Simulation summary

Within r2SCAN+U and HSE06, CeSc3(BO3)4 (R32) is found to have a stiffness coefficient c11 of 301 GPa, a stiffness coefficient c12 of 158 GPa, a stiffness coefficient c13 of 107 GPa, a stiffness coefficient c33 of 184 GPa, a stiffness coefficient c44 of 45.6 GPa and a stiffness coefficient c14 of 32.6 GPa. Within r2SCAN, the LaCrSe₃(100) surface (Pnma) (Se termination above La) is found to have an E_surf of 0.66 J/m^2. Within r2SCAN, La₃Rh₂In₄ (P6̄) is found to have a real part ε1 of the complex permittivity for 633 nm light of 2.3 and an ε2 at 633 nm of 24. Sr₃W₂O₉ (R3̄c) was studied in r2SCAN (remark: has imaginary modes), where its largest imaginary phonon frequency equals -106 1/cm and its phonon cutoff frequency equals 881 1/cm. Within r2SCAN+rVV10, cubic CdTe(110) with a monoclinic Cu₂SiSe₃(010) overlayer is found to have a separation work of 0.315 J/m^2, a minimum distance across the interface d_min of 2.56 Å and an interfacial dipole of 0.226 eV. CdGa4P4S (R3m) (at 300 K) was studied in r2SCAN, where its cubic anharmonic force as a percentage of the harmonic force at classical thermal displacements equals 16, its percentage of the inverse lifetime of heat-carrying phonons due to four-phonon collisions equals 15 and its percentage contribution of tunneling to thermal conductivity equals 0.00. C₂H₄CdIN₅ (P2₁/c) was studied in r2SCAN+rVV10, where its ratio of bulk modulus to shear modulus equals 2.56, its longitudinal acoustic velocity equals 2.99 km s⁻¹, its transverse acoustic velocity equals 1.52 km s⁻¹, its Debye-averaged speed of sound equals 1.70 km s⁻¹, its T_Debye equals 213 K and its minimum lattice thermal conductivity equals 0.59 W/(m·K). the Ti₈AlSb₂(110) surface (C2/m) (11.8 Å film) was studied in r2SCAN, where its average DOS within approximately ±0.2 eV of the Fermi level equals 1.115 states/eV per atom. LiO₂I (Cmcm) was studied in LDA (remark: doubtful: it relaxed to a cell whose proportions differ from the given one's by over 8%), where its V/N equals 14.5 Å3/atom. Within r2SCAN, Ba3AlN3 (P63/m) (at 600 K) is found to have a median mean free path Λ of thermal energy carriers of 11 nm, a median vg (heat carriers) of 1.9 km s⁻¹ and a median τ of heat-carrying phonons of 6.0 ps. Within HSE06 with spin–orbit coupling, free carriers (electrons) in MgTa₂O₆ (Pbcn) is found to have a thermopower at 300 K for a doping level of 1e+18 cm⁻³ of -689 μV K⁻¹, a thermopower at 300 K for a doping level of 1e+19 cm⁻³ of -491 μV K⁻¹, a thermopower at 300 K for a doping level of 1e+20 cm⁻³ of -297 μV K⁻¹ and a thermopower at 300 K for a doping level of 1e+21 cm⁻³ of -124 μV K⁻¹. Sc₃IrGa₂Al₃ (P6̄2m) was studied in r2SCAN, where its interband contribution to ε2 at 3 eV equals 13 and its interband contribution to ε2 at 5 eV equals 9.9. LaIn(AsO₄)₂ (I4̄) was studied in r2SCAN (remark: signs depend on the cell's orientation), where its d14 equals -6.6 pC/N, its d15 equals 43.8 pC/N, its d31 equals 13.2 pC/N and its d36 equals -5.9 pC/N. Within RPA, InSb (on the r2SCAN+rVV10 structure) is found to have a formation enthalpy of -0.16 eV per atom. Measurements on InSb (F-43m) find a formation enthalpy of -30.5 kJ/mol. La₃Pt₄Si₄ (Immm) was studied in r2SCAN, where its color coordinate L* equals 69, its CIE a* equals 8, its b* value equals 5 and its CIELAB chroma equals 9. Within r2SCAN, Sm₃NbO₄S₃ (Pna2₁) is found to have a m*_DOS (electrons) of 15 m0, an effective density of states in the conduction band at 300 K of 1.4e+21 cm⁻³, an energy separation to the next conduction band of 0.00 eV, a hole effective mass mp* of 1.4 m0, a mdh* of 2.2 m0 and an effective valence band density of states (300 K) of 8.4e+19 cm⁻³. Hf₃Fe₂Ru (P4/mmm) was studied in r2SCAN, where its electric field gradient Vzz at Fe equals -0.01 ×10²¹ V/m², its electric field gradient Vzz at Ru equals 0.10 ×10²¹ V/m², its Ru-site field-gradient asymmetry parameter equals 0.00, its absolute value of eQV_zz/h at the ruthenium nucleus equals 1.12 MHz and its highest ν_NQR(Ru) equals 0.335 MHz. Within r2SCAN, MgInGa₃ (P2₁/c) is found to have an intraband plasma frequency of 4.80 eV, an rms Fermi velocity ⟨v_F²⟩^(1/2) of 7.72 ×10⁵ m/s, a ρλ of 17.6 ×10⁻¹⁶ Ω m², an ωp,min of 3.70 eV, a highest plasma frequency ωp in any direction of 5.65 eV and a resistivity–mean free path product along the best axis of 13.3 ×10⁻¹⁶ Ω m². the PdTeI(001) surface (P4₂/mmc) (5.6 Å film) was studied in r2SCAN, where its E_surf equals 0.23 J/m^2. BaNiIn3 (I4mm) was studied in r2SCAN, where its interband contribution to ε2 at 3 eV equals 12 and its interband contribution to ε2 at 5 eV equals 5.8. Within r2SCAN with HSE06 band edges, the Siᵢ defect in clinopyroxene ZnSiO₃ (C2/c) (remark: further charges may be stable) is found to have an ε(4+/2+) − Ev of 3.01 eV, an Ec − ε(4+/2+) of 2.53 eV, an ε(2+/0) − Ev of 4.24 eV and an Ec − ε(2+/0) of 1.30 eV. LiVSeS (P6₃mc) was studied in r2SCAN, where its m*_DOS (electrons) equals 4.0 m0, its effective density of states in the conduction band at 300 K equals 2e+20 cm⁻³, its energy offset of the next same-spin conduction band equals 0.00 eV, its hole effective mass mp* equals 2.6 m0, its mdh* equals 5.7 m0 and its effective valence band density of states (300 K) equals 3.4e+20 cm⁻³. (C12H10O4N2)Cl2 (C2) was studied in r2SCAN+rVV10, where its stiffness coefficient c46 equals 0.9 GPa. Sr₂VS₄ (Pnn2) was studied in r2SCAN+rVV10, where its magnetic moment per atom equals 0.14 μB/atom. Within rVV10, an isolated sheet of SbAsTe₃ (C2/m) (1 layer) is found to have an energy of cleavage of 0.49 J/m^2. Within r2SCAN+rVV10, Ti₀.₈₅Pb₀.₀₈Nb₀.₀₇O₁.₉₅₅ glass (remark: a learned potential made the glass) is found to have a ρ of 4.56 g cm⁻³. amorphous Ni64Si36 was studied in r2SCAN (remark: a learned potential made the glass; some cells are partly ordered; not converged), where its Seebeck coefficient S at 300 K equals 3.1 μV K⁻¹. Ag₂GaAlSe₄ (I4̄) was studied in r2SCAN, where its e-ph coupling parameter for 0.1 doped holes per atom using the r²SCAN functional equals 0.39, its logarithmic average frequency of the Eliashberg function α²F(ω) from r2SCAN with 0.1 doped holes per atom equals 9.2 meV, its superconducting Tc from an anisotropic r2SCAN calculation at a hole concentration of 0.1 per atom equals 0.3 K and its SC transition temperature (r2SCAN, hole-doped, 0.1 h⁺/atom) equals 0.3 K. Within HSE06, Sc₃RuCo₂Sn₃ (P6̄2m) (remark: doubtful: it includes the strain energy of another functional's geometry) is found to have a formation enthalpy of -0.54 eV per atom. Si–N–H glass (44 at.% Si, 23 at.% N and 33 at.% H, 2.417 g/cc) was studied in r2SCAN+rVV10 (remark: a learned potential made the glass; this method failed its lab check; its conductivities tend to be low), where its thermal conductivity (Allen-Feldman, 100 K) equals 0.381 W/(m·K), its thermal conductivity (Allen-Feldman, 150 K) equals 0.534 W/(m·K), its thermal conductivity (Allen-Feldman, 200 K) equals 0.639 W/(m·K), its thermal conductivity (Allen-Feldman, 250 K) equals 0.715 W/(m·K), its thermal conductivity (Allen-Feldman, 400 K) equals 0.843 W/(m·K) and its thermal conductivity (Allen-Feldman, 500 K) equals 0.887 W/(m·K). hexagonal ScB₂(101̄1) on cubic CaO(100) was studied in r2SCAN+rVV10 with HSE06 band edges (remark: this method failed a lab check: a barrier's change between two metals on one substrate), where its n-type Schottky barrier equals 1.97 eV and its p-type Schottky barrier equals 3.34 eV. Within r2SCAN, ScHf3N5 (P21/m) is found to have a V/N of 13.0 Å3/atom.